{"formula": "C2H5N3S3", "sg": "Cc", "xc": "HSE06+D3", "mean atomic volume [A^3/atom]": 12.3}
{"formula": "MgZn4Se3Te2", "sg": "Cm", "case": "+1% biaxial strain in the (001) plane", "xc": "HSE12s", "theoretical minimum direct band gap [eV]": 2.314}
{"formula": "Ba3Ta2O8", "sg": "R-3m", "xc": "r²SCANh", "remark": "without LO-TO splitting", "highest optical phonon frequency at Γ [cm-1]": 892}
{"formula": "CaO2", "sg": "Immm", "xc": "r2SCAN", "E_f [eV atom⁻¹]": -2.14, "experiment": "CaO2 (CaC2 type, I4/mmm): formation enthalpy -157.5 kcal/mol (298 K)"}
{"formula": "Cu3PSe4", "sg": "Pmn21", "case": "lithium interstitial (Li_i), defect formation energy minimized over growth conditions", "xc": "r²SCAN with HSE06 band edges", "remark": "further charges may be stable", "defect formation energy at the valence band maximum (q = +1) [eV]": 0.59}
{"formula": "SrBiO2(NO3)", "sg": "Cm", "case": "hole-type charge carriers", "xc": "r²SCAN + spin-orbit coupling", "maximum S²σ/τ at 300 K [×10¹⁰ W/(m K² s)]": 6.0, "maximum S²σ/τ at 600 K [×10¹⁰ W/(m K² s)]": 14, "maximum S²σ/τ at 900 K [×10¹⁰ W/(m K² s)]": 20}
{"formula": "normal spinel MgAl2O4", "xc": "HSE06+D3", "G_iso [GPa]": 108, "orientation-averaged Young's modulus [GPa]": 277, "Poisson's ratio of a randomly oriented polycrystal": 0.282, "C11 [GPa]": 293, "C12 [GPa]": 171, "C13 [GPa]": 171, "experiment": "shear modulus 108 GPa (spinel, single crystal, 298 K, Hill average from single-crystal elastic constants), Young's modulus 238 GPa (ceramic), Poisson's ratio 0.28 (spinel, ceramic), C11 279 GPa (cubic, single crystal), C12 157 GPa (single crystal, 295 K, Brillouin scattering)"}
{"formula": "CdSiN2", "sg": "I-42d", "case": "CB electrons", "xc": "r²SCAN + spin-orbit coupling", "maximum S²σ/τ at 300 K [×10¹⁰ W/(m K² s)]": 2.3, "maximum S²σ/τ at 600 K [×10¹⁰ W/(m K² s)]": 6.3, "maximum S²σ/τ at 900 K [×10¹⁰ W/(m K² s)]": 11}